Computed values

Ca3Fe4V6O24 (P-1) was studied in r2SCAN+U, where its current spin polarization P (maximized over direction) equals 0.00 %, its maximum altermagnetic splitting ΔE_max equals 0.00 eV and its average AM spin splitting equals 0.000 eV. Zn₄TlP₃ (R3̄m) was studied in r²SCAN, where its 3d-projected electron count per Zn site in the occupied bands equals 10, its occupied Zn 3d band center relative to the Fermi level equals -7.50 eV, its 6s-projected electron count per Tl site in the occupied bands equals 1.9, its occupied Tl 6s band center relative to the Fermi level equals -5.42 eV, its 6p-projected electron count per Tl site in the occupied bands equals 1.1 and its 3p-projected electron count per P site in the occupied bands equals 4.6. Within SCAN, ZrTiTe2 (P-6m2) (1 + 1 superlattice) is found to have a mean atomic volume of 22.4 Å³/atom. Within r2SCAN with spin–orbit coupling, electron carriers in Rb₆Si₂O₇ (P2₁/c) is found to have a highest power factor normalised by the relaxation time at 300 K of 2.7 ×10¹⁰ W/(m K² s), a highest power factor normalised by the relaxation time at 600 K of 7.5 ×10¹⁰ W/(m K² s) and a highest power factor normalised by the relaxation time at 900 K of 14 ×10¹⁰ W/(m K² s). SrMgSbF (P4/nmm) (for T = 600 K) was studied in r²SCAN, where its third-order force as a percentage of the second-order force for classical thermal displacements equals 28, its four-phonon share of heat-carrying phonon scattering in per cent equals 17 and its percentage contribution of tunneling to thermal conductivity equals 10. Ta₃Nb₁₃ (Amm2) was studied in r²SCAN, where its imaginary part of the interband dielectric function at 0.5 eV equals 22, its imaginary part of the interband dielectric function at 0.75 eV equals 8.2, its imaginary part of the interband dielectric function at 1 eV equals 8.0, its imaginary part of the interband dielectric function at 1.25 eV equals 11, its imaginary part of the interband dielectric function at 1.5 eV equals 12 and its imaginary part of the interband dielectric function at 2 eV equals 15. FeGeO₃ clinopyroxene (C2/c) was studied in r2SCAN+U, where its TN equals 27 K, its mean-field ordering temperature equals 46 K, its Curie–Weiss temperature equals 17 K, its spin wave (SW) bandwidth WSW equals 12 meV, its maximum spin wave speed c_max equals 1.1 km/s and its minimum spin-wave velocity equals 0.36 km/s. As measured, FeGeO3 (C2/c) has a Néel temperature of 45 K (roughly, by neutron diffraction, on a powder). Within r²SCAN, SrYCuS3 (Pnma) is found to have a maximum phonon frequency of 317 cm-1, a zone-center wavenumber νLO of the highest longitudinal mode of 317 cm-1, an average phonon frequency ⟨ω⟩ of 181 cm-1, a TD derived from the average phonon frequency of 347 K, a width of the largest phonon bandgap of 13 cm-1 and an energy of zero-point lattice vibrations of 33.6 meV atom⁻¹. Ba₂ZrSnO₆ (Fm3̄m) (for T = 300 K) was studied in r²SCAN, where its third-order force as a percentage of the second-order force for classical thermal displacements equals 14, its four-phonon share of heat-carrying phonon scattering in per cent equals 12 and its percentage contribution of tunneling to thermal conductivity equals 5. pyrite-type NiSe2 (Pa-3) was studied in revTPSS, where its longitudinal sound velocity equals 4.89 km/s, its transverse sound velocity vt equals 2.60 km/s and its Debye temperature TD equals 338 K. In experiments on it, the Debye temperature is 297 K (calorimetric, low-temperature limit). Within vdW-DF3-opt2, the (111) surface of Ti3In (Pm-3m) (9.5 Å film) is found to have a workfunction of 4.53 eV. Within r²SCAN, Sr2MgAg3As4 (P-4m2) (remark: metallic, and in good metals electrons carry most of the heat) is found to have a bulk modulus divided by modulus of rigidity of 2.65, a longitudinal acoustic velocity of 4.00 km/s, a transverse wave speed cT of 2.01 km/s, a vm of 2.25 km/s, a Debye temperature TD of 237 K and a minimum lattice contribution to the thermal conductivity of 0.56 W/m-K. Within r2SCAN+rVV10, KCdAsCl₆ (P312) is found to have an effective mass of conduction electrons within the a–b plane of 1.8 m_e and an electron effective mass along c of 1.1 m_e. Within r²SCAN, Y₂Ga₆Al (P3̄m1) is found to have an EFG tensor eigenvalue Vzz for Al of -1.24 ×10²¹ V/m², an EFG asymmetry parameter η at the Al site of 0.00, a modulus of the aluminum nuclear quadrupole coupling e²Qq/h of 4.38 MHz and a highest Al NQR frequency of 1.31 MHz. Fe₄InSb₁₂ (Im3̄) was studied in r²SCAN, where its magnetic moment equals 0.00 μ_B/atom. Within r²SCAN, Hf₂ZrFe₂Pd₂As₄ (Pm) is found to have a μ0M of 0.25 T and a Fermi-level spin polarization of -47 %.